Computed values

Ti3Ta2B6 (Cmmm) by r2SCAN meta-GGA -> shear modulus 224 GPa, Young's modulus 523 GPa, Poisson ratio 0.16, density 8.41 g/cm³, hydrostatic bulk modulus 259 GPa, universal anisotropy index 0.10
MoRbO2F3 (#74) by r2SCAN meta-GGA -> hole mass (along a) 1.7 m_e
Ga5Ir4Ru (#123) by r2SCAN meta-GGA (remark: metallic, and in good metals electrons carry most of the heat) -> bulk over shear modulus 2.60, longitudinal sound speed 5.00 km/s, transverse sound speed 2.52 km/s, mean sound speed 2.83 km/s, Debye temperature 351 K, minimum lattice thermal conductivity 0.97 W/(m K)
VYSe2S2 (#2) by r²SCAN+rVV10 -> field gradient Vzz (Y) 3.08 ×10²¹ V/m², field gradient's asymmetry (Y) 1, field gradient Vzz (V) -2.82 ×10²¹ V/m², field gradient's asymmetry (V) 0.41, quadrupole coupling size (V) 3.54 MHz, highest NQR line (V) 0.746 MHz
Nb2Co3Si (P63/mmc) by r2SCAN meta-GGA (remark: doubtful: two programs disagree under PBEsol) -> density of states within about 0.4 eV of the Fermi level 1.048 states/eV per atom
La2Zr2O7 (Fd-3m) by GGA-PBE -> elastic constant C33 263 GPa, elastic constant C44 85.0 GPa, elastic constant C66 85.0 GPa
Au5Pd5Ca2 (#47) by r2SCAN meta-GGA -> colour CIELAB (L*) 81, colour CIELAB (a*) -1, colour CIELAB (b*) 4, colour CIELAB (C*) 4
CoB(110) (Pnma) on YScO3(001) (Pnma) by r²SCAN+rVV10 (remark: this method failed a lab check: work of separation) -> work of separation 2.44 J/m²
VPbTlO5 (#15) by r2SCAN meta-GGA -> nearest neighbours (V–O) 1.70 Å, nearest neighbours (Tl–O) 2.05 Å, nearest neighbours (Pb–O) 2.29 Å
InSc3O (#74) by r2SCAN meta-GGA -> elastic constant (C11) 186 GPa, elastic constant (C12) 69.7 GPa, elastic constant (C13) 47.9 GPa, elastic constant (C22) 185 GPa, elastic constant (C23) 60.1 GPa, elastic constant (C33) 154 GPa
Pd2YGeSi (#129) by r2SCAN meta-GGA -> field gradient Vzz (Si) -0.53 ×10²¹ V/m², field gradient's asymmetry (Si) 0.00
Ba2ZrTiN4 (P4mm) by HSE06 hybrid DFT (remark: doubtful) -> hole mass (harmonic mean over directions) 0.561 m_e
Zr5ZnSn3 (P63/mcm), neutral Zr vacancy, site 4d at 1/3 2/3 0, Zr-rich by r2SCAN meta-GGA -> unrelaxed formation energy 2.52 eV, change of net moment 0.0 μB
AlZnMg4 (#97) by DFT-LDA -> density of states within about 0.2 eV of the Fermi level 0.383 states/eV per atom
CrTiB4 (#191) by r2SCAN meta-GGA -> colour CIELAB (L*) 77, colour CIELAB (a*) 2, colour CIELAB (b*) 3, colour CIELAB (C*) 3
Mo2Si3Ge (#38), (010)-oriented surface, 9.1 Å thick by r2SCAN meta-GGA -> density of states within about 0.2 eV of the Fermi level 0.398 states/eV per atom
GaZn2Ba2 (#12) by r2SCAN meta-GGA -> magnetisation 0.035 T, spin polarisation at Fermi level 14 %
Ni4Zr3Ge4 (#71) by r2SCAN meta-GGA -> electrons per atom (filled shells, Zr 4d) 3.1, band centre from the Fermi level (filled shells, Zr 4d) -2.77 eV, electrons per atom (filled shells, Ni 3d) 8.9, band centre from the Fermi level (filled shells, Ni 3d) -2.29 eV, electrons per atom (filled shells, Ge 4s) 1.3, band centre from the Fermi level (filled shells, Ge 4s) -9.69 eV
Zn2Au4FeMn (#123) by r2SCAN meta-GGA -> volume 16 Å³/atom
Zn5NbHf6 (#71) by r2SCAN meta-GGA -> unscreened plasma energy of free electrons 2.61 eV, least unscreened plasma energy over polarisations 2.35 eV, lowest plasmon 16.40 eV, sunlight absorbed by an opaque piece 45 %, daylight through a 10 nm film 20 %, width of hyperbolic range 0.00 eV
PtNa2S2 (#36) by r2SCAN meta-GGA (remark: signs depend on the cell's orientation) -> piezoelectric strain coefficient (d15) -6.3 pC/N, piezoelectric strain coefficient (d24) -3.3 pC/N, piezoelectric strain coefficient (d31) -0.1 pC/N, piezoelectric strain coefficient (d32) 0.6 pC/N, piezoelectric strain coefficient (d33) 1.0 pC/N
Sn7Te10 (#166) by r²SCAN+rVV10 -> interband ε2 (0.5 eV) 60, interband ε2 (0.75 eV) 20, interband ε2 (1 eV) 12, interband ε2 (1.25 eV) 11, interband ε2 (1.5 eV) 15, interband ε2 (2 eV) 14
orthorhombic Sb2Se3 (#62), (201)-oriented surface, terminated by Se over Sb, from the bulk band edges by HSE06 hybrid DFT -> surface ionization energy 5.5 eV; vs experimental value: Sb2Se3 (orthorhombic, Pbnm setting, Pnma): surface ionisation energy = 5.13 eV ((100) face, XPS valence band edge and secondary electron cut-off)
Al2CoSc (#63) by r2SCAN meta-GGA -> elastic constant (C11) 182 GPa, elastic constant (C12) 74.9 GPa, elastic constant (C13) 104 GPa, elastic constant (C22) 165 GPa, elastic constant (C23) 77.4 GPa, elastic constant (C33) 169 GPa